According to r2SCAN meta-GGA, orthorhombic TlIrTeO6 (Imma, orthorhombic) has a CBM effective mass of 0.77 m_0.
According to r2SCAN+U, monoclinic CrP4O11 (P2_1/c, monoclinic) has a mean Bader charge on chromium atoms of 1.65 e, a mean Bader charge on phosphorus atoms of 3.87 e and a mean Bader charge on oxygen atoms of -1.56 e.
At the r2SCAN+rVV10 shifted to the HSE06 gap level, orthorhombic Fr4AtBr3 (Cmmm, orthorhombic) shows an E_onset (direct absorption, α = 1/μm) of 4.34 eV, a calculated excess of the optical onset over the energy gap of 0.17 eV, an E_onset (direct absorption, α = 10/μm) of 5.31 eV, a direct contribution to the absorption coefficient at 589 nm of 0.00 per μm and an ideal PCE at 0.5 μm absorber thickness (direct transitions only) of 0.0 %.
According to r2SCAN+U, monoclinic PbNi(SO4)2 (C2/m, monoclinic) has a formation energy per atom of -1.60 eV per atom.
According to HSE06 + spin-orbit coupling, conduction-band electrons in monoclinic double perovskite strontium yttrium niobate has a peak thermoelectric power factor per relaxation time at 300 K of 23 ×10¹⁰ W/(m K² s), a peak thermoelectric power factor per relaxation time at 600 K of 52 ×10¹⁰ W/(m K² s) and a peak thermoelectric power factor per relaxation time at 900 K of 74 ×10¹⁰ W/(m K² s).
According to r2SCAN+rVV10, C13H11NO (P-1) has an energy above the convex hull of 158 meV/atom, an energy of cohesion of 5.23 eV per atom and a density of 1.43 g/cm³.
At the r2SCAN with HSE06's shift level, amorphous P13Te65Se22 (remark: a learned potential made the glass; this method failed a lab check: Tauc gap, between like materials) shows a calculated Tauc band gap of 0.636 eV.
According to r2SCAN meta-GGA, tetragonal AgMnOTe (P4/nmm, tetragonal) has a real part ε1 of the complex permittivity for 633 nm light of 3.9 and an imaginary part of the relative permittivity at 633 nm of 0.86.
According to r2SCAN meta-GGA, monoclinic Ca2Ge2Si (C2/m, monoclinic) has an unscreened free-electron (Drude) plasma energy of 2.11 eV, a minimum unscreened plasma energy over polarizations of 1.66 eV, a lowest plasmon excitation energy of 14.01 eV, an αs (opaque sample) of 54 %, a daylight transmission at 10 nm thickness of 33 % and an energy width ΔE of the hyperbolic window of 0.00 eV.
According to HSE06 hybrid DFT, Zr6PdSe2 (P-62m) (at 10 GPa) has a volume of 18.6 A^3/atom.
According to HSE06 hybrid DFT, monoclinic CaPbI4 (C2/m, monoclinic) has a calculated smallest direct gap of 3.55 eV, a calculated band gap with SOC of 2.68 eV and a calculated minimum direct band gap with spin-orbit coupling of 2.78 eV.
At the r2SCAN+U+rVV10 level, Mg2MnF6 (P42/mnm) (temperature: 300, grain: 20) shows a relative weight of four-phonon processes in the scattering of heat-conducting phonons at 300 K (r2SCAN+U Boltzmann transport) of 10.4 % and a phonon mean free path at 50% cumulative lattice thermal conductivity at 300 K (BTE, r2SCAN+U) of 15.7 nm.
At the HSE06 + spin-orbit coupling level, MgHg4Te5 (I-4m2) shows a relaxation-time-normalized electrical conductivity of the undoped crystal parallel to the a axis at 300 K of 0.015 ×10¹⁸ per Ω m s, a relaxation-time-normalized electrical conductivity of the undoped crystal parallel to the a axis at 600 K of 0.29 ×10¹⁸ per Ω m s, a relaxation-time-normalized electrical conductivity of the undoped crystal parallel to the a axis at 900 K of 0.91 ×10¹⁸ per Ω m s, an undoped electrical conductivity over relaxation time along the c axis at 300 K of 0.012 ×10¹⁸ per Ω m s, an undoped electrical conductivity over relaxation time along the c axis at 600 K of 0.24 ×10¹⁸ per Ω m s and an undoped electrical conductivity over relaxation time along the c axis at 900 K of 0.73 ×10¹⁸ per Ω m s.
According to r2SCAN meta-GGA, monoclinic Zr6Sb2N (C2/m, monoclinic) has a 11 component of the elastic stiffness tensor in Voigt notation of 195 GPa, a 12 component of the elastic stiffness tensor in Voigt notation of 84.0 GPa, a 13 component of the elastic stiffness tensor in Voigt notation of 101 GPa, a 22 component of the elastic stiffness tensor in Voigt notation of 198 GPa, a 23 component of the elastic stiffness tensor in Voigt notation of 98.5 GPa and a 33 component of the elastic stiffness tensor in Voigt notation of 199 GPa.
At the r2SCAN meta-GGA level, monoclinic Zr2IrGa3 (Cm, monoclinic) shows an interband ε2 averaged over 800–2500 nm of 39.
At the PBE0 level, the (Vac_N + Ge_Al) complex in 2H-aluminum nitride shows a complex binding energy for Ge_Al^{•} + Vac_N^{••} -> (Ge_Al–Vac_N)^{•••} (positive = bound) of -0.92 eV, a complex binding energy for Ge_Al^{•} + Vac_N^{•} -> (Ge_Al–Vac_N)^{••} (positive = bound) of -0.01 eV, a complex binding energy for Ge_Al^{•} + Vac_N^{×} -> (Ge_Al–Vac_N)^{•} (positive = bound) of 1.23 eV, a complex binding energy for Ge_Al^{•} + Vac_N′ -> (Ge_Al–Vac_N)^{×} (positive = bound) of 2.61 eV and a complex binding energy for Ge_Al′ + Vac_N′ -> (Ge_Al–Vac_N)′′ (positive = bound) of 2.70 eV.
At the HSE06 hybrid DFT level, monoclinic C2H11N9O8 (Cc, monoclinic) shows a calculated smallest direct gap of 4.71 eV and a calculated band gap with SOC of 4.68 eV.
According to DFT-LDA, tetragonal ZrPd6In (P4/mmm, tetragonal) (remark: doubtful: it includes the strain energy of another functional's geometry) has a formation energy per atom of -0.69 eV per atom.
At the r2SCAN meta-GGA level, BaSr2AlO4F (I4/mcm) shows a n(F 2p) per atom summed over filled states of 5.8 and a F 2p-band center vs. VBM (occupied states) of -4.60 eV.
Measurements on In0.8Ga0.2As (alloy, F-43m) find a highest zone-centre phonon of 250 cm⁻¹ (far-infrared reflectivity). According to DFT (PBEsol), In4GaAs5 (Imm2) (remark: without LO-TO splitting) has a highest phonon wavenumber at q = 0 (without LO–TO splitting) of 242 cm⁻¹.
According to r2SCAN+U, monoclinic CuNiF4 (P2_1/c, monoclinic) has a single-axis rms displacement u_rms (Cu, 0 K) of 0.041 Å, a single-axis rms displacement u_rms (Ni, 0 K) of 0.040 Å and a single-axis rms displacement u_rms (F, 0 K) of 0.062 Å.
At the r2SCAN meta-GGA level, orthorhombic Ba2Pt3 (Cmce, orthorhombic) shows a Pt–Pt nearest-neighbor distance of 2.71 Å and a nearest-neighbour Ba–Pt distance of 3.23 Å.
At the r2SCAN meta-GGA level, Ir3ZnAl2 (P4/mmm) shows an Ir 5d PDOS at EF (states/eV/Ir atom) of 0.20, a Zn 3d PDOS at EF (states/eV/Zn atom) of 0.015 and an Al 3p PDOS at EF (states/eV/Al atom) of 0.079.
According to MS2, C15 ZrCr2 has a formation energy per atom of 0.14 eV per atom.
According to r2SCAN+rVV10, cubic KUS3 (Pm-3m, cubic) has a S 3p-band center vs. VBM (occupied states) of -2.09 eV.
According to r2SCAN meta-GGA, FeRuRh2Ir4 (P4/mmm) has a ρλ product along the least favorable axis of 10.1 ×10⁻¹⁶ Ω m².
According to r2SCAN+rVV10, ErCl3 (C2/m) has a modulus of rigidity of 7 GPa and a modulus of elasticity of 19 GPa.
According to MS-B86bl, trigonal BaNbP2O8 (P-3m1, trigonal) (remark: doubtful: it includes the strain energy of another functional's geometry) has a formation energy per atom of -2.48 eV per atom.
According to r2SCAN meta-GGA, monoclinic ScNiTiSi2 (C2/m, monoclinic) has an average nearest-neighbor distance at the 4-coordinate Ni site of 2.296 Å.
At the r2SCAN+rVV10 level, GaSe (C2/m) shows an avg. Bader vol. (Ga) of 16.7 Å³ and an avg. Bader vol. (Se) of 32.7 Å³.
According to r2SCAN+U, SrCoGe2O6 (C2/c) (at 600 K) has a phononic part of the thermal conductivity for heat flow along the crystallographic a axis of 2.7 W/m-K, a lattice contribution to the b-axis thermal conductivity of 2.4 W/m-K and a lattice part of the thermal conductivity along c of 2.9 W/m-K.
At the r2SCAN meta-GGA level, tetragonal calcium sulfate (I4_1/amd, tetragonal) shows a S quadrupolar coupling magnitude of 0.012 MHz, a highest pure quadrupole resonance frequency of sulfur of 0.006 MHz, an electric field gradient Vzz at O of 13.9 ×10²¹ V/m², an EFG asymmetry (O) of 0.04, an O quadrupolar coupling magnitude of 8.60 MHz and a highest pure quadrupole resonance frequency of oxygen of 2.58 MHz.